Calculated properties

Q: What does hybrid DFT (HSE06) give for wurtzite-derived Zn2PN3?
A: The lattice parameter along the a axis is 9.361 Å, the length of lattice vector b is 5.464 Å, the c lattice constant is 4.921 Å, the mass per unit volume is 5.377 g/cm3, the mean nearest-neighbour distance is 1.755 Å and the average nearest-neighbor distance around Zn (CN = 4) is 2.045 Å.
Experimentally, it has a = 9.378, b = 5.477, c = 4.924 Å (powder X-ray diffraction, on the paper's own axes).